Computed values

Q: What does r²SCAN+rVV10 give for Ba₄ZrAs₄ (barium zirconium arsenide) (P4₂/nmc, no. 137) (at 600 K)?
A: The median free path (heat carriers) is 14 nm, the median speed (heat carriers) is 1.7 km/s and the median lifetime (heat carriers) is 6.9 ps.

Q: What does r²SCAN+rVV10 give for AgBiSnTe3 (P21/m)?
A: The mean Bader basin volume (Ag) is 20.1 Å³, the mean Bader basin volume (Bi) is 26.4 Å³, the mean Bader basin volume (Sn) is 26.2 Å³ and the mean Bader basin volume (Te) is 37.4 Å³.

Task: estimate the r²SCAN+U result for NiCoMnF6 (P42nm).
Answer: rms displacement at 298 K (F, c) 0.092 Å and rms displacement at 298 K (F, perpendicular to c) 0.116 Å

Q: What does r2SCAN give for the (211) facet of Fe₃Ni intermetallic (P4/mmm, no. 123)?
A: The work function is 4.3 eV.

Q: What does r2SCAN give for Sr₄Ru₄O₁₁ (strontium ruthenium oxide) (P1, no. 1) (at 300 K)?
A: The median free path (heat carriers) is 2.4 nm, the median speed (heat carriers) is 2.5 km/s and the median lifetime (heat carriers) is 1.4 ps.

Q: What does r²SCAN with HSE06 band edges give for a nickel-on-scandium substitution (Ni_Sc) in Y₃ScO₆ (yttrium scandium oxide) (Cmc2₁, no. 36)?
A: The transition level below conduction band (+3/+2) is 5.38 eV, the transition level above valence band (+2/+1) is 0.43 eV, the transition level below conduction band (+2/+1) is 4.96 eV, the transition level above valence band (+1/0) is 0.96 eV and the transition level below conduction band (+1/0) is 4.43 eV.

Task: estimate the r2SCAN result for La3RuAg2 (Immm).
Answer: absorption of a small sphere in water (400 to 700 nm) 17 μm²/μm³ and absorption of a small sphere in water (700 to 1350 nm) 5.5 μm²/μm³

Q: What does r²SCAN+rVV10 give for Ba₅P₃H (P6₃/mcm, no. 193)?
A: The hole mass (in the ab plane) is 0.51 m_e and the hole mass (along c) is 0.23 m_e.

Task: estimate the MS-B86bl result for W3Ge (Pm-3n).
Answer: density of states within about 0.2 eV of the Fermi level 0.466 states/eV per atom

Task: estimate the EAM (force field) result for PtAu₄ intermetallic (I4/m, no. 87) (+1.5% biaxial strain in the (100) plane).
Answer: lowest optical phonon at the zone centre (negative if imaginary) 61.06 cm⁻¹

Q: What does DD-RSH-CAM give for interstitial hydrogen (Hᵢ) in BaHf₂O₅ (barium hafnium oxide) (C2/m, no. 12)?
A: The transition level above valence band (+1/-1) is 4.85 eV and the transition level below conduction band (+1/-1) is 1.65 eV.

Q: What does r²SCAN with HSE06 band edges give for interstitial chlorine (Clᵢ) in hafnon (hafnium silicate)?
A: The transition level above valence band (+1/-1) is 2.62 eV and the transition level below conduction band (+1/-1) is 4.62 eV.

Task: estimate the DD-PBE0 result for POCl₃ (Pmn2₁, no. 31).
Answer: calculated band gap 9.2 eV

Task: estimate the CHGNet 0.3.0 (machine-learned potential) result for zinc-blende HgSe (F-43m).
Answer: shear modulus (Hill average) 2.14 GPa, Young's modulus (Hill average) 6.31 GPa, elastic constant C11 45.96 GPa, elastic constant C12 44.32 GPa, elastic constant C44 3.96 GPa and Poisson's ratio (Hill average) 0.476
Experimentally, HgSe (F-43m) has a shear modulus of 14.8 GPa (isotropic average of measured elastic constants), a C11 of 61 GPa (300 K), a C12 of 46.4 GPa (ultrasonic), a C44 of 22 GPa (single crystal, 298 K) and a Poisson's ratio of 0.361 (isotropic average of measured elastic constants).

Task: estimate the HSE06 result for SrRhAsO6 (P312).
Answer: calculated band gap 1.5 eV

Q: What does Meep, on r²SCAN+U with the gap of HSE06 give for Ti₂VO₆ (titanium vanadium oxide) (P4₂/mnm, no. 136)?
A: The wire-grid extinction ratio at 248 nm is 36.6 dB and the wire-grid transmittance at 248 nm is 38 %.

Task: estimate the r2SCAN result for Ta₂Pd₄Pt intermetallic (C2/m, no. 12).
Answer: interband ε2 (3 eV) 26 and interband ε2 (5 eV) 11

Q: What does r²SCAN+rVV10 give for Ce3Au3Sb4 (I-43d)?
A: The calculated band gap is 0.4 eV.
As measured, it has a band gap of 0.07 eV (polycrystal, optical reflectivity).

Task: estimate the r²SCAN+rVV10 result for La₂InTe (lanthanum indium telluride) (Cmcm, no. 63).
Answer: elastic constant (C11) 86.3 GPa, elastic constant (C12) 27.4 GPa, elastic constant (C13) 52.1 GPa, elastic constant (C22) 122 GPa, elastic constant (C23) 22.4 GPa and elastic constant (C33) 89.2 GPa

Q: What does r²SCAN+rVV10 give for Cs₄Ge₂S₇ (C2/c, no. 15)?
A: The nearest neighbours (S–S) is 2.06 Å, the nearest neighbours (Ge–S) is 2.16 Å and the nearest neighbours (Cs–S) is 3.48 Å.

Q: What does r2SCAN give for Hf₄SnS₈ (hafnium tin sulfide) (R-3m, no. 166)?
A: The plasma frequency is 2.81 eV, the rms Fermi velocity is 4.48 ×10⁵ m/s, the resistivity times mean free path is 28.9 ×10⁻¹⁶ Ω m², the lowest plasma frequency is 0.51 eV, the highest plasma frequency is 3.42 eV and the resistivity times mean free path along best axis is 19.5 ×10⁻¹⁶ Ω m².

Task: estimate the PBEsol result for Cd6S3Se2Te (P31m).
Answer: lowest optical phonon at the zone centre (negative if imaginary) 35.12 cm⁻¹, mean lattice thermal conductivity at 300 K 4.840 W/(m K), lattice thermal conductivity across the c axis at 300 K 4.802 W/(m K), lattice thermal conductivity along the c axis at 300 K 4.915 W/(m K) and mean lattice thermal conductivity at 300 K with a single isotope of each element 4.917 W/(m K)

Task: estimate the r2SCAN result for the Mössbauer hyperfine parameters of 121Sb in Ni₂IrSb (nickel iridium antimonide) (P4/mmm, no. 123).
Answer: isomer shift against InSb (Sb) 2.99 mm/s, quadrupole coupling (Sb) -1.69 mm/s, field gradient Vzz (Sb) 3.85 ×10²¹ V/m² and field gradient's asymmetry (Sb) 0.00

Task: estimate the r2SCAN result for Hf₃Fe₂In₃ intermetallic (P-62m, no. 189).
Answer: interband ε2 (3 eV) 16 and interband ε2 (5 eV) 9.8

Task: estimate the r²SCAN+rVV10 result for Cs₂NaVSe₄ (cesium sodium vanadium selenide) (P2₁/m, no. 11).
Answer: mean electron effective mass 3.70 electron masses

Q: What does PBEsol give for HfMgSiO₅ (C2/c, no. 15)?
A: The lowest optical phonon at the zone centre (negative if imaginary) is -164.8 cm⁻¹, the mean electronic relative permittivity is 3.337 and the long-wavelength refractive index (mean over directions) is 1.827.

Q: What does PBEsol give for CsAgAu₂Se₂ (cesium silver gold selenide) (C2/m, no. 12) (+1.6% biaxial strain in the (001) plane)?
A: The calculated band gap is 1.4 eV.

Task: estimate the r2SCAN result for BaGd₂PtO₅ (barium gadolinium platinum oxide) (P4/mbm, no. 127).
Answer: electron density of states mass 1.3 m_e, effective density of conduction states at 300 K 3.6e+19 per cm³, distance to the next conduction band of its spin 0.09 eV, hole mass 2.3 m_e, hole density of states mass 3.6 m_e and effective density of valence states at 300 K 1.7e+20 per cm³

Task: estimate the HSE06 result for a carbon-on-scandium substitution (C_Sc) in a-Sc₂O₃ (mean over sites) (remark: this method missed its lab check; a learned potential made the glass).
Answer: vertical level above valence band (charge 0 to +1) 2.09 eV, vertical level below conduction band (charge 0 to +1) 3.39 eV, vertical level above valence band (charge -1 to 0) 0.76 eV and vertical level below conduction band (charge -1 to 0) 4.72 eV

Task: estimate the r2SCAN result for SnCdCu₂Se₂S₂ (Fmm2, no. 42).
Answer: volume 23 Å³ per atom

Task: estimate the HSE06 result for the (100) surface of Ag2SnTeSe2 (Cmc21) (ending in AgSe over SnTe, from the bulk band edges).
Answer: surface electron affinity 4.8 eV

Task: estimate the r2SCAN result for the Mössbauer hyperfine parameters of 197Au in half-Heusler PbAuEr.
Answer: quadrupole splitting (Au) 0.00 mm/s